[PET-OMAD-S (machine-learned potential)] hexagonal lanthanum oxysulfide (La2O2S): entropy at 298.15 K = 145.65 J/(mol K)
[PET-OMAD-S (machine-learned potential)] ScAlN2 (R-3m): lowest optical phonon at the zone centre (negative if imaginary) = 211.9 cm⁻¹, mean linear thermal expansion coefficient at 300 K = 7.668 10⁻⁶/K, thermal expansion coefficient across the c axis at 300 K = 7.970 10⁻⁶/K, thermal expansion coefficient along the c axis at 300 K = 7.063 10⁻⁶/K, mean Grüneisen parameter at 300 K = 1.694, heat capacity at constant pressure at 300 K = 72.64 J/(mol K)
[PBEsol+DMFT at 600 K] Ba2LaTi2O7 (I4/mmm): magnetic ions' share of the states at the poorer edge of the gap by DMFT, taken as 0 if there is no gap or a wide band sets it = 0.0 %, electronic heat capacity coefficient by DMFT = 17 mJ/(mol K²)
[DFT (PBE)] magnesium oxide (MgO), at 4.5 GPa: mean linear thermal expansion coefficient at 300 K = 9.863 10⁻⁶/K, mean Grüneisen parameter at 300 K = 1.543, heat capacity at constant pressure at 300 K = 37.30 J/(mol K), entropy at 298.15 K = 26.92 J/(mol K) [expt.: MgO (Fm-3m) at ambient pressure: linear thermal expansion coefficient = 13.5 10⁻⁶/K (approximate), Grüneisen parameter = 1.52 (thermodynamic properties analysis), heat capacity = 37.2 J/(mol K) (300 K), standard entropy = 26.94 J/(mol K) (298.15 K)]
[DFT-LDA] Na (Im-3m), started as bcc (remark: doubtful): mean linear thermal expansion coefficient at 300 K = 56.76 10⁻⁶/K, mean Grüneisen parameter at 300 K = 1.254, heat capacity at constant pressure at 300 K = 26.42 J/(mol K), entropy at 298.15 K = 48.26 J/(mol K) [expt.: linear thermal expansion coefficient = 71 10⁻⁶/K (bcc, 293 to 373 K), Grüneisen parameter = 1.25 (bcc), heat capacity = 28.24 J/(mol K) (bcc, 298 K), standard entropy = 12.2 cal/(mol K) (298 K, heat capacity integration)]
[DFT (PBEsol)] C15 CaPd2 (Fd-3m): lowest optical phonon at the zone centre (negative if imaginary) = 72.47 cm⁻¹, mean linear thermal expansion coefficient at 300 K = 11.61 10⁻⁶/K, mean Grüneisen parameter at 300 K = 1.734, heat capacity at constant pressure at 300 K = 74.04 J/(mol K), entropy at 298.15 K = 110.73 J/(mol K)
[a learned potential, harmonic, on a structure that the potential relaxed and DFT didn't] TaO(PO4) (Imm2): ratio of the lowest phonon gap's upper edge to its lower (1 if there is no gap) by a learned potential = 1.03, zero-point energy by a learned potential = 92.5 meV per atom, vibrational entropy at 298 K by a learned potential = 111.3 J/(mol K)
[PET-OMAD, harmonic (on a structure that the potential relaxed and DFT didn't)] AgScTe2 (R3m), element: Ag: ratio of the lowest phonon gap's upper edge to its lower (1 if there is no gap) by a learned potential = 1.06, zero-point energy by a learned potential = 21.6 meV per atom, vibrational entropy at 298 K by a learned potential = 175.2 J/(mol K), harmonic heat capacity at 298 K by a learned potential = 96.8 J/(mol K), mean frequency of Ag's vibrations by a learned potential = 85 cm⁻¹, root-mean-square displacement of Ag along one axis at 298 K by a learned potential = 0.155 Å
[r2SCAN, harmonic] NaAcPo2 (R-3m), element: Na: ratio of the lowest phonon gap's upper edge to its lower (1 if there is no gap) by r2SCAN = 1, zero-point energy by r2SCAN = 14.2 meV per atom, vibrational entropy at 298 K by r2SCAN = 209.2 J/(mol K), mean frequency of Na's vibrations by r2SCAN = 107 cm⁻¹, mean force constant of Na by r2SCAN = 16 N/m, root-mean-square displacement of Na along one axis at 0 K by r2SCAN = 0.085 Å
[DFT (PBEsol)] RuIr (P4/mmm): entropy at 298.15 K = 64.30 J/(mol K)
[PET-OMAD, quasi-harmonic to first order, at constant pressure (on a structure that the potential relaxed and DFT didn't)] CaNbN2 (R-3m): heat capacity at constant pressure at 300 K by a learned potential = 80.0 J/(mol K)
[PBEsol, quasi-harmonic to first order, at constant pressure, with the electrons' part, if any] Cu2ZnGa (Pmmn): heat capacity at constant pressure at 300 K by PBEsol = 100.0 J/(mol K)
[DFT (PBEsol)] ScGa3N4 (Cm): mean linear thermal expansion coefficient at 300 K = 3.654 10⁻⁶/K, mean Grüneisen parameter at 300 K = 0.753, heat capacity at constant pressure at 300 K = 145.84 J/(mol K), entropy at 298.15 K = 137.28 J/(mol K)
[PET-OMAD-S (machine-learned potential)] hexagonal molybdenum phosphide (MoP): lowest optical phonon at the zone centre (negative if imaginary) = 394.6 cm⁻¹, mean linear thermal expansion coefficient at 300 K = 6.389 10⁻⁶/K, thermal expansion coefficient across the c axis at 300 K = 8.634 10⁻⁶/K, thermal expansion coefficient along the c axis at 300 K = 1.900 10⁻⁶/K, mean Grüneisen parameter at 300 K = 1.621, heat capacity at constant pressure at 300 K = 42.66 J/(mol K)
[DFT (PBEsol)] α-Ga2O3 (R-3c): lowest optical phonon at the zone centre (negative if imaginary) = 150.9 cm⁻¹, mean linear thermal expansion coefficient at 300 K = 6.998 10⁻⁶/K, mean Grüneisen parameter at 300 K = 1.424, heat capacity at constant pressure at 300 K = 94.90 J/(mol K), entropy at 298.15 K = 84.20 J/(mol K) [expt.: linear thermal expansion coefficient = 11 10⁻⁶/K (α (corundum), powder, along c); Ga2O3 (C2/m): heat capacity = 91.8 J/(mol K) (298 K); Ga2O3 (β, C2/m): standard entropy = 20.31 cal/(mol K) (298 K)]
[PBEsol, harmonic] TiNbSn (Pnma), element: Sn: ratio of the lowest phonon gap's upper edge to its lower (1 if there is no gap) by PBEsol = 1, zero-point energy by PBEsol = 33.6 meV per atom, vibrational entropy at 298 K by PBEsol = 92.1 J/(mol K), mean frequency of Sn's vibrations by PBEsol = 148 cm⁻¹, mean force constant of Sn by PBEsol = 174 N/m, root-mean-square displacement of Sn along one axis at 0 K by PBEsol = 0.0333 Å
[PBEsol, harmonic, at constant volume] thallium tetrachlorogallate (TlGaCl4) (I41/a): harmonic heat capacity at 298 K by PBEsol = 141.0 J/(mol K)
[PET-OMAD-S (machine-learned potential)] Mg8SiGe3 (Pm-3m): mean linear thermal expansion coefficient at 300 K = 17.88 10⁻⁶/K, mean Grüneisen parameter at 300 K = 1.509, heat capacity at constant pressure at 300 K = 283.3 J/(mol K), entropy at 298.15 K = 352.3 J/(mol K)
[PBEsol, harmonic] MoSi2-type Zr2Cu: ratio of the lowest phonon gap's upper edge to its lower (1 if there is no gap) by PBEsol = 1, zero-point energy by PBEsol = 25.3 meV per atom, vibrational entropy at 298 K by PBEsol = 114.3 J/(mol K)
[r2SCAN, harmonic, at constant volume] wurtzite InN (P63mc): harmonic heat capacity at 298 K by r2SCAN = 39.0 J/(mol K) [expt.: heat capacity = 41.7 J/(mol K) (298 K)]
[PET-OMAD-S (machine-learned potential)] MgZn3Se4 (Cm): mean linear thermal expansion coefficient at 300 K = 7.104 10⁻⁶/K, mean Grüneisen parameter at 300 K = 0.724, heat capacity at constant pressure at 300 K = 188.88 J/(mol K), entropy at 298.15 K = 290.64 J/(mol K)
[PET-OMAD-S (machine-learned potential)] BaAlSiH (P3m1): mean linear thermal expansion coefficient at 300 K = 13.09 10⁻⁶/K, mean Grüneisen parameter at 300 K = 1.208, heat capacity at constant pressure at 300 K = 75.00 J/(mol K), entropy at 298.15 K = 97.08 J/(mol K)
[DFT (PBE)] rocksalt sodium bromide (NaBr): mean linear thermal expansion coefficient at 300 K = 43.68 10⁻⁶/K, mean Grüneisen parameter at 300 K = 1.743, heat capacity at constant pressure at 300 K = 52.08 J/(mol K), entropy at 298.15 K = 88.96 J/(mol K) [expt.: linear thermal expansion coefficient = 42 10⁻⁶/K (300 K), Grüneisen parameter = 1.56 (298.15 K, thermodynamic), heat capacity = 52 J/(mol K) (298 K), standard entropy = 83.7 J/(mol K) (B1, 298 K)]
[DFT (PBEsol)] scheelite zirconium germanate (ZrGeO4): lowest optical phonon at the zone centre (negative if imaginary) = 160.3 cm⁻¹, mean linear thermal expansion coefficient at 300 K = 4.434 10⁻⁶/K, mean Grüneisen parameter at 300 K = 1.021, heat capacity at constant pressure at 300 K = 108.90 J/(mol K), entropy at 298.15 K = 96.48 J/(mol K)
[PET-OMAD-S (machine-learned potential)] L10 AuCu (P4/mmm): lowest optical phonon at the zone centre (negative if imaginary) = 145.4 cm⁻¹, mean linear thermal expansion coefficient at 300 K = 16.95 10⁻⁶/K, mean Grüneisen parameter at 300 K = 2.771, heat capacity at constant pressure at 300 K = 50.32 J/(mol K), entropy at 298.15 K = 81.38 J/(mol K) [expt.: AuCu (phase not stated): standard entropy = 19.1 cal/(mol K) (298.15 K); Cu0.5Au0.5 (alloy, Fm-3m): heat capacity = 24.66 J/(mol K) (298.15 K, isothermal calorimetry); AuCu (ordered, face-centred tetragonal, P4/mmm): linear thermal expansion coefficient = 13.3 10⁻⁶/K (293 K)]
[self-consistent phonons (a learned potential corrected by PBEsol, on DFT's structure as the potential relaxed it when warm)] tetragonal zirconium oxysulfide (ZrOS) (P4/nmm), temperature: 300: vibrational entropy at 300 K by SCPH in a potential corrected to PBEsol = 59.1 J/(mol K), temperature from which it is stable by SCPH in a potential corrected to PBEsol = 0.0 K
[r2SCAN, harmonic, at constant volume] ZnRu2Se4S (Pca21): harmonic heat capacity at 298 K by r2SCAN = 182.4 J/(mol K)
[PET-OMAD-S (machine-learned potential)] indium antimonide (InSb): mean linear thermal expansion coefficient at 300 K = 0.191 10⁻⁶/K, mean Grüneisen parameter at 300 K = 0.023, heat capacity at constant pressure at 300 K = 48.34 J/(mol K), entropy at 298.15 K = 87.62 J/(mol K) [expt.: linear thermal expansion coefficient = 4.9 10⁻⁶/K (293 to 333 K), Grüneisen parameter = 0.56 (high-temperature value, thermal expansion), heat capacity = 11.82 cal/(mol K) (298 K), standard entropy = 86.2 J/(mol K) (298.15 K)]
[r2SCAN, quasi-harmonic to first order, at constant pressure, with the electrons' part, if any] K3LuSi2O6(OH)2 (P-1): heat capacity at constant pressure at 300 K by r2SCAN = 282 J/(mol K)
[PET-OMAD-S (machine-learned potential)] wakefieldite (yttrium orthovanadate) (YVO4): lowest optical phonon at the zone centre (negative if imaginary) = 106.6 cm⁻¹, mean linear thermal expansion coefficient at 300 K = 4.016 10⁻⁶/K, mean Grüneisen parameter at 300 K = 0.671, heat capacity at constant pressure at 300 K = 112.20 J/(mol K), entropy at 298.15 K = 116.22 J/(mol K) [expt.: linear thermal expansion coefficient = 7.3 10⁻⁶/K, heat capacity = 115 J/(mol K) (zircon, 298 K)]
[r2SCAN+rVV10, harmonic] Cs2LiScI6 (Fm-3m): vibrational entropy at 298 K by r2SCAN = 540 J/(mol K), lowest phonon among the waves that double the cell (negative if imaginary) by r2SCAN = 8 cm⁻¹, highest phonon at Γ without the LO shift by r2SCAN = 228 cm⁻¹, mean phonon frequency by r2SCAN = 84 cm⁻¹, zero-point energy by r2SCAN = 15.6 meV per atom, ratio of the lowest phonon gap's upper edge to its lower by r2SCAN with dispersion forces (1 if there is no gap) = 1.13
[DFT (PBEsol)] ZnO (F-43m): mean linear thermal expansion coefficient at 300 K = 3.446 10⁻⁶/K, mean Grüneisen parameter at 300 K = 0.534, heat capacity at constant pressure at 300 K = 40.24 J/(mol K), entropy at 298.15 K = 45.12 J/(mol K) [expt.: ZnO (P63mc): Grüneisen parameter = 0.81; ZnO (hexagonal, P63mc): linear thermal expansion coefficient = 4 10⁻⁶/K (single crystal, whisker), heat capacity = 40.2 J/(mol K) (single crystal); ZnO (zincite, P63mc): standard entropy = 43.9 J/(mol K) (298 K)]